Computed values

monoclinic WInO4F (space group C2/m)
functional: DFT (r2SCAN)
mean Bader charge on indium atoms: 2.16 e
mean Bader charge on tungsten atoms: 3.01 e
mean Bader charge on oxygen atoms: -1.11 e
mean Bader charge on fluorine atoms: -0.75 e

Ca2PdPt3As4 (space group P-4m2)
functional: DFT (r2SCAN)
mean Bader charge on calcium atoms: 1.47 e
mean Bader charge on palladium atoms: -0.29 e
mean Bader charge on platinum atoms: -0.78 e
mean Bader charge on arsenic atoms: -0.08 e

tetragonal Rh2CoScC (space group P4/mmm)
functional: DFT (r2SCAN)
density of states at the Fermi energy: 0.28 per eV per atom

monoclinic Ce2CaCs3S6 (space group C2/m)
functional: r²SCAN+rVV10
3d-projected local density of states at the Fermi level per eV per calcium atom: 0.007
5d-projected local density of states at the Fermi level per eV per cerium atom: 0.004
4f-projected local density of states at the Fermi level per eV per cerium atom: 5.36
3p-projected local density of states at the Fermi level per eV per sulfur atom: 0.003

W5Si3(110) [I4/mcm]/CoSi2(111) [Fm-3m] interface
functional: r²SCAN+rVV10
work of separation W_sep: 3.65 J/m2
shortest interatomic distance across the interface: 2.26 Å
Φ(W5Si3) − Φ(CoSi2): -0.51 eV

Cu3Au-type Pt3Zn
functional: hybrid DFT (HSE06)
atomic volume: 15 Å^3/atom
experiment: volume = 14.75 Å³/atom (diffraction)

hexagonal Sc2Te (space group P63/mmc)
functional: r²SCAN+rVV10
K_0: 60 GPa

orthorhombic Cr13W3 (space group Amm2)
functional: DFT (r2SCAN)
atomic volume: 13 Å^3/atom

tetragonal iron platinum (space group P4/nmm)
functional: PBEsol+SOC
N(E) within ~0.2 eV of E_F: 0.847 states/eV per atom
maximum atom-resolved spin moment: 2.747 μB
maximum magnitude of the site-projected orbital moment: 0.067 μB
experiment: FePt (CuAuI type, P4/mmm): ordered moment = 2.8 μB (for Fe, 300 K, ordered, moment parallel to c, neutron diffraction)

triclinic C36H26N8 (space group P-1)
functional: r²SCAN+rVV10
2p-projected electron count per C site in the occupied bands: 2.7
VBM-referenced center of mass of the occupied C 2p partial DOS: -4.89 eV
1s-projected electron count per H site in the occupied bands: 0.7
VBM-referenced center of mass of the occupied H 1s partial DOS: -5.63 eV
2p-projected electron count per N site in the occupied bands: 3.5
VBM-referenced center of mass of the occupied N 2p partial DOS: -4.33 eV

Li(110) [Im-3m]/B6P(10-11) [R-3m] interface
functional: r²SCAN+rVV10
remark: this method failed a lab check: work of separation
work of separation W_sep: 2.94 J/m2

Cr3Ti4(PO4)6 (space group P-1)
functional: r²SCAN+U
mean Bader charge on chromium atoms: 1.55 e
mean Bader charge on titanium atoms: 2.14 e
mean Bader charge on phosphorus atoms: 3.89 e
mean Bader charge on oxygen atoms: -1.52 e

HgFe2Br8 (space group C2/m)
functional: r²SCAN+U+rVV10
atomic volume: 31 Å^3/atom

Al4P2AsSb (space group I-4)
functional: DFT (LDA)
atomic volume: 22 Å^3/atom

orthorhombic Zn5Ir6Si (space group Immm)
functional: DFT (r2SCAN)
EFG tensor eigenvalue V_zz for Si: 0.76 ×10²¹ V/m²
electric field gradient asymmetry η at the silicon nucleus: 0.85

tetragonal Ga2Co3 (space group P4/mmm)
functional: DFT (r2SCAN)
remark: the magnetic order is undecided
net spin moment: 0.5 μB per atom

monolayer GeSe/Al(111) interface
functional: r²SCAN+rVV10 with HSE06 band edges
remark: this method failed a lab check: a barrier's change between two contacts, against spectra
Φ_Bn: 0.806 eV
Φ_Bp: 1.06 eV

MgHgTe2 (space group I-42d), temperature: 300
functional: r²SCAN+rVV10
phonon thermal conductivity along the c axis at 300 K from r2SCAN Boltzmann transport calculations: 0.72 W/m-K

orthorhombic WNbSr2N5 (space group Cmc21), at 300 K
functional: DFT (r2SCAN)
lattice thermal conductivity along the a axis: 8.4 W/m-K
lattice contribution to the b-axis thermal conductivity: 2.1 W/m-K
phonon thermal conductivity parallel to c: 2.7 W/m-K

Ca2PtGe3 (space group P6/mmm)
functional: DFT (r2SCAN)
a-axis resistivity at 300 K: 36 μΩ cm
resistivity parallel to c at 300 K: 29 μΩ cm

orthorhombic Zn3MgSr4Ge4 (space group Imm2)
functional: DFT (PBEsol)
remark: without LO-TO splitting
highest phonon wavenumber at q = 0 (without LO–TO splitting): 320 cm^-1

triclinic W3AlO8 (space group P-1)
functional: r²SCAN+U
second-order elastic constant C24: -6.1 GPa
second-order elastic constant C25: -13.9 GPa
second-order elastic constant C26: -28.7 GPa
second-order elastic constant C34: -0.5 GPa
second-order elastic constant C35: -10.0 GPa
second-order elastic constant C36: -26.0 GPa

tetragonal ZnAu2Pd (space group I-4m2)
functional: hybrid DFT (HSE06)
heat of formation: -0.3 eV/atom

tetragonal Al2TiMg (space group P4/mmm)
functional: DFT (r2SCAN)
free-carrier plasma energy without interband screening: 3.10 eV
smallest principal Drude plasma energy ħω_p: 2.68 eV
lowest volume plasmon energy E_p: 15.27 eV
total solar absorptance of an opaque surface: 44 %
light transmittance τ_v of a 10 nm layer: 22 %
hyperbolic bandwidth: 0.00 eV